First-principles data

HSE06 predicts that Ba6Ge2F in P21/c has a theoretical bandgap of 0.0 eV.

r2SCAN gives CrNi9Sn2 in P4/mmm a theoretical bandgap of 0.0 eV.

HSE06 gives TlCa₂PuCl₈ in P2/m, monoclinic a theoretical bandgap of 3.2 eV.

HSE06 gives Co₃PtCu₂ in Amm2, orthorhombic a theoretical bandgap of 0.0 eV.

PBE0-1/3 gives GaAl₂P₂As in P3m1, trigonal (at 1 GPa) a theoretical bandgap of 3.3 eV.

r2SCAN+rVV10 predicts that C₈H₇EuO₉S in P1̄, triclinic has a theoretical bandgap of 0.6 eV.

MS-PBEl gives Zn₂CoSn in P6₃/mmc, hexagonal a theoretical bandgap of 0.0 eV.

r2SCAN predicts that Li5AgCl6 in C2/m has a theoretical bandgap of 4.3 eV.

HLE17 predicts that C₄H₅BrClN₃ in P1̄, triclinic (at 1.5 GPa) has a theoretical bandgap of 2.6 eV.

r2SCAN gives the (100) Pt₂Cu₅Ge surface in Pbam, orthorhombic (5.2 Å film) a theoretical bandgap of 0.0 eV.

r2SCAN+rVV10 predicts that Ba2ZnIn7 in P-4m2 has a theoretical bandgap of 0.0 eV.

r2SCAN+rVV10 predicts that Li₅AsO in Pna2₁, orthorhombic has a theoretical bandgap of 2.3 eV.

r2SCAN+rVV10 gives La₆Bi₃As₂Te in C2/m, monoclinic a theoretical bandgap of 0.0 eV.

HSE06 predicts that ordered Cs₁.₅Na₁.₅Bi in P3m1, trigonal has a theoretical bandgap of 0.3 eV.

HSE06 predicts that Tl₃In₂AlSe₆ in I4/mcm, tetragonal has a theoretical bandgap of 1.1 eV.

HSE06 gives C₁₀H₁₂AgN₃O₆ in P1̄, triclinic a theoretical bandgap of 3.7 eV.

r2SCAN+U gives CsAgNpCl₆ in Imma, orthorhombic a theoretical bandgap of 1.2 eV.

HSE06 predicts that Ac4NiGa3O12 in I4/mmm has a theoretical bandgap of 1.7 eV.

HSE06 gives Mg₂GeO₄ in P3̄m1, trigonal a theoretical bandgap of 5.4 eV. Experiment gives Mg2GeO4 (spinel, Fd-3m) an optical gap of 5.1 eV (film, spectroscopic ellipsometry).

r2SCAN predicts that ordered SnS₀.₂₅Se₀.₇₅ in R3̄m, rhombohedral (-2.4% uniaxial strain along [1-100]) has a theoretical bandgap of 0.0 eV. As measured, unstrained SnS0.25Se0.75 (alloy, Pnma) has a band gap of 0.94 eV (300 K).

LDA gives Sr2Au3Ag4 in Fmmm a theoretical bandgap of 0.0 eV.

PBEsol+DMFT gives La3RhIn3Sn2 in P-62m a theoretical bandgap of 0.0 eV.

HSE06 predicts that CaMgAsBr in R3̄m, rhombohedral has a theoretical bandgap of 2.6 eV.

HSE06 gives Zn4B6O13 in I-43m a theoretical bandgap of 5.4 eV. Experiment gives it a band gap of 5.8 eV.